Simulation summary

* V12NiSn3 in Pmmm: r2SCAN density of states at the Fermi level 0.91 per eV per atom
* monoclinic CaK2STe2Zn in Cm: PBEsol ε(0) 9.1
* Ta3I7 in Cmce: r2SCAN+rVV10 shifted to the HSE06 gap long-wavelength index of refraction 2.84, electronic dielectric constant 8.05, refractive index at 589 nm 2.02, birefringence Δn at long wavelengths 0.130, birefringence at 589 nm 1.965, absorption threshold for vertical transitions at α = 1 μm⁻¹ 1.33 eV
* cubic AsGa4Sb3 in P-43m: r2SCAN+rVV10 and r2SCAN (remark: signs depend on the cell's orientation) piezoelectric constant e14 0.26 C m⁻²
* La2Y in I4/mmm, spin-orbit: if heavy: r2SCAN with the coupling to phonons (remark: relaxed again to a volume 9% larger than its try's) Sommerfeld coefficient γ (r2SCAN, SOC-corrected where applicable) 52.67 mJ/(mol K²)
* SiGe(110) with a MoNi4 overlayer: r2SCAN areal energy density of the interface -0.78 J m-2
* monoclinic AgLa2S4 in P2_1/c: r2SCAN mean on-site interatomic force constant (IFC) for Ag 72 N/m, mean on-site interatomic force constant (IFC) for La 108 N/m, mean on-site interatomic force constant (IFC) for S 106 N/m
* monoclinic AgAl2B2O7 in C2: r2SCAN shifted to the HSE06 gap calculated absorption onset relative to the band gap 0.13 eV, absorption threshold for vertical transitions at α = 10 μm⁻¹ 2.02 eV, α_direct at λ = 589 nm 25 per μm, ideal solar cell efficiency for a 0.5 μm thick absorber with direct absorption only 23.7 %
* orthorhombic Bi2O3 (bismuth(III) oxide) in Pbcn, (210) face: r2SCAN γ_surf 0.36 J m-2
* trigonal ClHgInSe in P3m1: r2SCAN+rVV10 shifted to the HSE06 gap calculated absorption onset relative to the band gap 1.16 eV, absorption threshold for vertical transitions at α = 10 μm⁻¹ 2.77 eV, α_direct at λ = 589 nm 0.00 per μm, ideal solar cell efficiency for a 0.5 μm thick absorber with direct absorption only 5.5 %
* rhombohedral CuS8Sc4Y in R3m: r2SCAN ε(0) 14.4
* Sc3In2AgSe8 in R3m: r2SCAN (remark: without LO-TO splitting) highest phonon wavenumber at q = 0 (without LO–TO splitting) 291 cm⁻¹
* amorphous Si62H24N7O7 at 2.322 g/cm³: r2SCAN+rVV10 (remark: a learned potential made the glass) harmonic heat capacity at 100 K 0.291 J/g·K, harmonic heat capacity at 150 K 0.460 J/g·K, harmonic heat capacity at 200 K 0.602 J/g·K, harmonic heat capacity at 250 K 0.715 J/g·K, harmonic heat capacity at 300 K 0.802 J/g·K, harmonic heat capacity at 400 K 0.922 J/g·K
* cubic AuZn3 in Pm-3m: HISS cell volume per atom 15.1 Å^3/atom; vs experimental value: AuZn3 (Pm-3n): volume = 15.43 Å³/atom (diffraction)
* Ta7W in Pm-3: r2SCAN cell volume per atom 18.1 Å^3/atom
* β-magnesium diphosphate in C2/m, hole carriers: HSE06 + spin-orbit coupling thermoelectric power (TEP) at 300 K with doping of 1e+18 per cubic centimetre 635 μV K⁻¹, thermoelectric power (TEP) at 300 K with doping of 1e+19 per cubic centimetre 437 μV K⁻¹, thermoelectric power (TEP) at 300 K with doping of 1e+20 per cubic centimetre 246 μV K⁻¹, thermoelectric power (TEP) at 300 K with doping of 1e+21 per cubic centimetre 91 μV K⁻¹
* monoclinic C10H12CuN4O4 in P2_1/c: r2SCAN+rVV10 shifted to the HSE06 gap long-wavelength index of refraction 1.65, electronic dielectric constant 2.71, refractive index at 589 nm 1.67, birefringence Δn at long wavelengths 0.156, birefringence at 589 nm 0.167, Abbe coefficient 45
* tetragonal Bi2Fe in I4/mcm: r2SCAN shear modulus μ 19 GPa, Young modulus 52 GPa
* monoclinic Co4GaLa4 in C2/m: r2SCAN Co–Co nearest-neighbor distance 2.33 Å, first-neighbor distance r(Co–Ga) 2.50 Å, first-neighbor distance r(La–Co) 2.87 Å
* hexagonal Co6LaY2 in P6/mmm: r2SCAN + spin-orbit coupling orbital moment μL of Co for spins parallel to the a axis 0.063 μB
* CaNiF4 in I4/mcm: HSE06 calculated minimum direct band gap 5.27 eV
* C15 TaV2 in Fd-3m, Cd-on-Ta substitution, 1 in 8: r2SCAN substitution energy 1.54 eV
* brannerite-type manganese metavanadate: r2SCAN+U O a-axis RMS displacement at 298 K 0.091 Å, rms displacement of O along the b axis at 298 K 0.089 Å, rms vibrational amplitude of oxygen in the c direction at 298 K 0.092 Å
* monoclinic CuO12P3V2 in C2: r2SCAN+U copper 3d density of states at the Fermi energy per eV per copper atom 1.90, vanadium 3d density of states at the Fermi energy per eV per vanadium atom 0.66, phosphorus 3p density of states at the Fermi energy per eV per phosphorus atom 0.015, oxygen 2p density of states at the Fermi energy per eV per oxygen atom 0.058